Computed values

Ba3Zn2Ga9 (Immm) by r2SCAN meta-GGA => density of states at the Fermi level 0.39 per eV per atom
La2EuH8 (Immm, no. 71) by r2SCAN meta-GGA => europium site moment 6.58 μ_B
CuAlSeS (Cc, no. 9) by r2SCAN meta-GGA => formation energy relative to the convex hull 5 meV/atom, cohesive energy 4.10 eV atom⁻¹, mass density 4.20 g/cc
PbBi4Te7 (P-3m1, no. 164), T/K = 300 by r2SCAN+rVV10 => κ_lat (a axis) 1.6 W m⁻¹ K⁻¹, b-axis lattice thermal conductivity 1.6 W m⁻¹ K⁻¹, κL along c 0.52 W m⁻¹ K⁻¹ [experiment: thermal conductivity = 1.71 W/(m K) (in the basal plane, 295 K, less the electrons' part, phonon part of the measured thermal conductivity), thermal conductivity = 0.52 W/(m K) (along c, 295 K, less the electrons' part, phonon part of the measured thermal conductivity)]
KNaLiPS4 (I-4) by r2SCAN + SOC => spin-splitting energy ΔE (VB) 0.00 meV, spin splitting ΔCB 0.00 meV
ordered OsAs0.5P1.5 (Pm, no. 6) by r2SCAN shifted to the HSE06 gap => refractive index in the long-wavelength limit 3.86, high-frequency relative permittivity 14.9, real refractive index (589 nm) 4.50, birefringence Δn at long wavelengths 0.403, birefringence at a wavelength of 589 nm 0.536, direct absorption edge (α = 1 μm⁻¹) 1.72 eV
CuCo2F9 (C2, no. 5) by r2SCAN+U => elastic tensor component C11 175 GPa, elastic tensor component C12 55.6 GPa, elastic tensor component C13 91.7 GPa, elastic tensor component C22 165 GPa, elastic tensor component C23 84.3 GPa, elastic tensor component C33 137 GPa
CaGe2O5(100) surface (P-1, no. 2), outermost layer O, subsurface Ca, from the bulk band edges by HSE06 hybrid DFT => E_vac − E_VBM 8.6 eV
LiMg6GaO8 (P4/mmm, no. 123) by r2SCAN meta-GGA => calculated band gap 3.4 eV
Mn2WAl (Fm-3m, no. 225) by r2SCAN meta-GGA => net magnetization 1.05 T, DOS spin polarization at EF 4 %
LaIn3S6 (P21/m, no. 11) by r2SCAN meta-GGA => mean energy of the longitudinal polar phonons 32 meV
Cs2AuScH6 (Cm, no. 8) by PET-OMat-S (machine-learned potential) => minimum optical phonon frequency ω_min at the Γ point (imaginary modes negative) 33.63 cm^-1
WFe3Al2 (P4/mmm, no. 123) by r2SCAN meta-GGA => Vzz at the W nucleus 9.08 ×10²¹ V/m², asymmetry parameter η of the W EFG tensor 0.00, Vzz at the Al nucleus -0.41 ×10²¹ V/m², asymmetry parameter η of the Al EFG tensor 0.00, unsigned quadrupole coupling constant (QCC) of Al 1.45 MHz, max. NQR freq. (Al) 0.436 MHz
Ag2InF5 (Cmcm, no. 63) by r2SCAN meta-GGA => longest F bond length in the first coordination shell 2.418 Å
Ti2Pt2GaSb (I-42d, no. 122), T/K = 600 by r2SCAN meta-GGA => phonon thermal conductivity (κph) 7.5 W m⁻¹ K⁻¹, lattice thermal conductivity without isotope scattering 7.5 W m⁻¹ K⁻¹, lattice thermal conductivity of a polycrystal with 100 nm grains 4.2 W m⁻¹ K⁻¹, thermal diffusivity of the lattice 3.4 mm²/s, constant-volume heat capacity 2.17 MJ/(m³ K), heat-capacity-weighted mean anharmonic linewidth relative to frequency (%) 1.1
TaAl (Cmmm, no. 65) by PET-OMAD-S (machine-learned potential) (remark: doubtful) => volume per atom 16 Å³ per atom
Nb2Fe3Ge (R-3m, no. 166) by r2SCAN meta-GGA => Nb 4d partial density of states at the Fermi level per eV per Nb atom 1.42, Fe 3d partial density of states at the Fermi level per eV per Fe atom 0.83, Ge 4s partial density of states at the Fermi level per eV per Ge atom 0.023, Ge 4p partial density of states at the Fermi level per eV per Ge atom 0.23
BaLuCuCoO5 (P4mm, no. 99) by DFT (PBEsol) => net magnetic moment μ 0.0 μ_B/atom
AgAu3Hg4S4 (P-1, no. 2) by r2SCANh => calculated band gap 1.2 eV
HfPdAuGa (F-43m, no. 216) by DFT (PBEsol) => electronic DOS in a window of about ±0.2 eV centered on the Fermi energy 0.407 states/eV per atom, average Fermi velocity 6.445 10⁵ m/s, stiffness matrix element C11 157.2 GPa, stiffness matrix element C12 166.7 GPa, stiffness matrix element C44 28.50 GPa, intraband plasma frequency ωp (isotropic average) 5.324 eV
NaLi3BaB6O12 (R-3, no. 148) by r2SCAN meta-GGA => average atomic basin volume of sodium from Bader analysis 8.1 Å^3, average atomic basin volume of lithium from Bader analysis 3.1 Å^3, average atomic basin volume of barium from Bader analysis 25.7 Å^3, average atomic basin volume of boron from Bader analysis 1.4 Å^3, average atomic basin volume of oxygen from Bader analysis 15.5 Å^3
Ti2GaC(0001)/cubic ZnS(110) by r2SCAN+rVV10 => shortest interfacial contact distance 2.45 Å, interface dipole potential step ΔV 0.69 eV
CuZnSb2 (P-3m1, no. 164) by r2SCAN meta-GGA => calculated electronic band gap Eg with SOC included 0.00 eV
Ta3MoW4B4 (Amm2, no. 38) by PET-OMat-S (machine-learned potential) => transverse sound velocity vt of the polycrystalline aggregate 3.259 km/s, Debye temperature from elastic constants 459.4 K
YPdSi3 (P2/m, no. 10) by r2SCAN meta-GGA => R at λ = 450 nm 49 %, R at λ = 550 nm 49 %, R at λ = 633 nm 50 %, R at λ = 650 nm 50 %
CuZrSnS4 (Imma, no. 74) by r2SCAN meta-GGA => real part of the dielectric function at 633 nm 5.9, ε″(633 nm) 6.7
HfZr6Al (P4/mmm, no. 123) by r2SCAN meta-GGA => R at λ = 450 nm 52 %, R at λ = 550 nm 62 %, R at λ = 633 nm 65 %, R at λ = 650 nm 66 %
zinc-blende boron monophosphide (F-43m, no. 216), CB electrons by r2SCAN + SOC => Seebeck coefficient at 900 K and a carrier concentration of 1e+18 cm⁻³ -673 μV K⁻¹, Seebeck coefficient at 900 K and a carrier concentration of 1e+19 cm⁻³ -476 μV K⁻¹, Seebeck coefficient at 900 K and a carrier concentration of 1e+20 cm⁻³ -281 μV K⁻¹, Seebeck coefficient at 900 K and a carrier concentration of 1e+21 cm⁻³ -114 μV K⁻¹
LiFePb2O6 (R3, no. 146) by BEEF-vdW => electronic DOS in a window of about ±0.4 eV centered on the Fermi energy 0.324 states/eV per atom, spin polarisation near the Fermi level -69.66 %, highest spin magnetic moment among all atomic sites 1.350 μ_B
LiAuF6 (lithium hexafluoroaurate) (R-3, no. 148), valence-band holes by r2SCAN + SOC (remark: The holes are so heavy that they may hop rather than move in bands, which the calculation assumes) => Seebeck coefficient at 900 K and a carrier concentration of 1e+18 cm⁻³ 864 μV K⁻¹, Seebeck coefficient at 900 K and a carrier concentration of 1e+19 cm⁻³ 666 μV K⁻¹, Seebeck coefficient at 900 K and a carrier concentration of 1e+20 cm⁻³ 467 μV K⁻¹, Seebeck coefficient at 900 K and a carrier concentration of 1e+21 cm⁻³ 267 μV K⁻¹
LaCrGe3 (P63/mmc, no. 194) by r2SCAN meta-GGA => mean force-constant self-term for La 103 N/m, mean force-constant self-term for Cr 121 N/m, mean force-constant self-term for Ge 119 N/m
WPtAu (P4/nmm, no. 129) by r2SCAN meta-GGA => asymmetry parameter η of the W EFG tensor 0.00